First-principles data

compound  space group  system  theory  result  experimental value
Cs2Hg2Br2I3Cl  Pm  -0.8% uniaxial strain along [001]  LDA  calculated smallest direct gap 2.305 eV  -
Sr6TeS4Se  C2/m  at 1.5 GPa  r²SCAN  calculated smallest direct gap 2.815 eV  -
P5SbSr6  #157  -  HSE06  calculated smallest direct gap 1.716 eV  -
Sc2PbTiO6 (scandium lead titanium oxide)  #146  +3.6% equibiaxial strain in (0001)  SOGGA  calculated smallest direct gap 2.535 eV  -
CdSe (cadmium selenide)  #136  +1.2% [110]/[001] shear strain  HSE06  calculated smallest direct gap 1.632 eV; energy relative to the unstrained cell 0.172 meV/atom; shear stress 0.150 GPa  unstrained CdSe (hexagonal, P63mc): band gap 1.74 eV
C18H8Se4  #14  -  HSE06+D3  calculated smallest direct gap 2.550 eV; hole mass (harmonic mean over directions) 1.221 m_e  -
NaO (sodium oxide)  #194  -  HSE06@PBE  calculated smallest direct gap 3.889 eV  -
C3H3N3S3  #2  under 2 GPa  HSE06+D3(BJ)  calculated smallest direct gap 2.922 eV  -
OS2Y2  #14  (001)-oriented surface, 6.7 Å thick layer  HSE03  calculated smallest direct gap 3.269 eV  -
ordered Cd0.25Zn0.75S  #115  -  N12-SX  calculated smallest direct gap 3.045 eV  Cd0.25Zn0.75S (alloy, P63mc): band gap 3.2 eV (film, optical absorption)
PbHgSe2 (lead mercury selenide)  #62  -  HSE06  calculated smallest direct gap 1.373 eV  -
Bi2Se3 (bismuth selenide)  #167  -  MS-PBEl  calculated smallest direct gap 1.147 eV  Bi2Se3 (tetradymite, R-3m): band gap 0.27 eV (298 K)